Computed values

Calculations on CaBi2O4 in C2/m, No. 12 with SevenNet-l3i5+D3(BJ) (machine-learned potential) yield a V/N of 17.2 A^3/atom.

Calculations on MgSb2SiTe6 in Pnma, No. 62 with r2SCAN+rVV10 yield a V/N of 34.0 A^3/atom.

With r²SCAN, we obtain for CaTe3O8 in P42/m, No. 84 a V/N of 12.8 A^3/atom. Experiment gives CaTe3O8 (C2/c) a volume of 13.37 Å³/atom (diffraction).

With r²SCAN, we obtain for Na3Fe2RhAs3 in Pmmn, No. 59 a V/N of 18.7 A^3/atom.

With B1WC, we obtain for AgCuIn2Se4 in I-42m a V/N of 25.4 A^3/atom.

Calculations on Na2PbSn(SO4)3 in P213, No. 198 with r²SCAN yield a V/N of 14.3 A^3/atom.

Calculations on HfZrO4 in I41/amd, No. 141 with GGA-PBEsol yield a V/N of 10.7 A^3/atom.

Calculations on TlAsP2Se6 in P21, No. 4 with GGA-PBEsol yield a V/N of 25.7 A^3/atom.